Simulation summary

formula & space group & case & method & remark & result & measured \\
\hline
Th(SO$_{4}$)F$_{2}$ & C2/c & - & DFT-r2SCAN & - & ρ 4.56 g/cc; formation energy with respect to competing phases 7 meV/atom; crystal binding energy relative to isolated atoms 5.65 eV per atom & - \\
NaAgSn$_{2}$Te$_{4}$ & R$\bar{3}$m & - & r2SCAN+rVV10 & - & ρ 6.34 g/cc; formation energy with respect to competing phases -4 meV/atom; crystal binding energy relative to isolated atoms 3.06 eV per atom; DOS(E$_{F}$) 0.25 per eV per atom & - \\
orthorhombic zirconium(IV) nitride & - & - & DFT-r2SCAN & - & V/N 11.8 Å^3/atom & Zr3N4 (I-43d): volume 10.94 Å³/atom (diffraction) \\
Pt2SeS & P-4m2 & - & DFT-r2SCAN & - & E$_{f}$ -0.45 eV per atom & - \\
Pt2CuCd & P4/mmm & - & DFT-r2SCAN & - & center of gravity of the occupied Cu d-projected DOS -2.32 eV & - \\
NaLuO2 & I41/amd & - & DFT-r2SCAN & - & E$_{f}$ -3.05 eV per atom & - \\
WNbMo$_{2}$ & Fm$\bar{3}$m & on the lattice of TaNbMo2 & DFT-r2SCAN & - & ρ(300 K) 5.5 uOhm cm & - \\
Li3TaS4 & P-43m & - & DFT-r2SCAN & - & r2SCAN electronic dielectric constant 2.85 & - \\
zinc oxide & - & at 7.5 GPa & DFT-PBE & - & V/N 11.8 Å^3/atom & ZnO (P63mc) at ambient pressure: volume 11.80 Å³/atom (diffraction) \\
kyawthuite (bismuth antimonate) & - & - & DFT-r2SCAN & - & G 64 GPa; elastic modulus (E) 159 GPa & - \\
Zn2P2O7 & C2/c & - & DFT-HSE06 & - & theoretical bandgap 6.01 eV & - \\
B2 nickel monoaluminide & Pm$\bar{3}$m & at 2.5 GPa & PET-OMAD-S (machine-learned potential) & without LO-TO splitting & highest-frequency Γ mode without LO–TO splitting 307 1/cm & - \\
NaGa$_{3}$ & I$\bar{4}$m2 & - & DFT-r2SCAN & - & ρ 4.28 g/cc; formation energy with respect to competing phases 68 meV/atom; crystal binding energy relative to isolated atoms 2.52 eV per atom; DOS(E$_{F}$) 0.00 per eV per atom & - \\
CaYMg$_{2}$ & Fm$\bar{3}$m & - & linear response in PBEsol & - & EPC constant λ 0.32 & - \\
α-mercury sulfide & - & - & DFT-HSE06 & - & theoretical bandgap 2.21 eV & band gap 2.0 eV (red form) \\
Hg(IO3)2 & P21/c & - & r2SCAN+D4 & - & static k value 16.1 & - \\
AgMn(PO$_{4}$)$_{2}$ & C2/m & - & r2SCAN+U & - & E$_{f}$ -1.92 eV per atom & - \\
Heusler YCu$_{2}$In & - & - & DFT-PBEsol & - & E$_{f}$ -0.35 eV per atom & - \\
PbGaSnH & P3m1 & - & MACE-MPA-0 (machine-learned potential) & without LO-TO splitting & highest-frequency Γ mode without LO–TO splitting 1265 1/cm & - \\
NaCo2AuO4 & P-6m2 & - & r2SCAN+U & - & average sound velocity v$_{m}$ 3.52 km s⁻¹; maximum sound velocity over all directions 6.52 km s⁻¹; slowest speed of sound in any crystal direction 2.43 km s⁻¹; Z$_{ac}$ (polycrystalline) 49.0 MRayl; κ$_{min}$ (Cahill, 300 K) 1.23 W m⁻¹ K⁻¹ & - \\
anatase titanium dioxide & I4$_{1}$/amd & at 2.5 GPa & PET-OMAD-S (machine-learned potential) & - & V/N 11.1 Å^3/atom & TiO2 (I41/amd) at ambient pressure: volume 12.01 Å³/atom (diffraction) \\
Al$_{5}$Si$_{5}$C$_{5}$N$_{4}$ & P3m1 & - & DFT-r2SCAN & - & E$_{f}$ -0.76 eV per atom & - \\
InGa$_{2}$P$_{3}$ & Imm2 & (010) slab, 5.9 Å film & DFT-PBEsol & - & VBM depth below vacuum 5.35 eV & - \\
B3 beryllium telluride & - & at 2 GPa & PET-OMAD-S+D3(BJ) (machine-learned potential) & - & V/N 20.7 Å^3/atom & - \\
ZrSSe & P3m1 & atomically thin sheet, 5 layers & MACE-MPA-0+D3(BJ) (machine-learned potential) & - & cleaving energy 0.45 J/m^2 & - \\
rhombohedral FeF3 & R-3c & - & r2SCAN+U fit to orders, Monte Carlo & - & Néel temperature T$_{N}$ from a fit to the energies of magnetic orderings 376 K & Néel temperature 362 K (Mossbauer spectroscopy) \\
TlHg$_{5}$Cl$_{11}$ & C2/m & - & r2SCAN+rVV10 & - & highest Γ-point phonon frequency without LO–TO splitting 354 1/cm; Raman shift of the strongest line from 120 to 400 cm⁻¹ 288 1/cm; scattering efficiency S of the strongest band at Raman shifts from 120 to 400 cm⁻¹ 852.6 10⁻⁹ per cm and steradian; total Raman efficiency S$_{tot}$ in the 120–400 cm⁻¹ window without LO lines 1179.4 10⁻⁹ per cm and steradian; area of the most intense Raman band in the 120–400 cm⁻¹ range as a percentage of the full-spectrum area 44 % & - \\
beta-BaCu$_{4}$S$_{3}$ & - & - & DFT-r2SCAN & - & static k value 21.4 & - \\
WMo$_{2}$ & I4/mmm & - & PET-MAD-S 1.6 (machine-learned potential) & - & lowest optical-branch frequency at the BZ center (negative for an imaginary mode) 138.2 1/cm & - \\
CsKCuP & Ama2 & - & DFT-HSE06 & - & theoretical smallest direct band-gap energy E$_{g}$,dir 1.87 eV & - \\
rocksalt tantalum carbide & - & - & PET-OMAD-S (machine-learned potential) & - & incompressibility 307 GPa & bulk modulus 330 GPa (298 K, isothermal) \\
LiBiO$_{2}$ & C2/c & - & DFT-r2SCAN & - & E$_{f}$ -1.55 eV per atom & - \\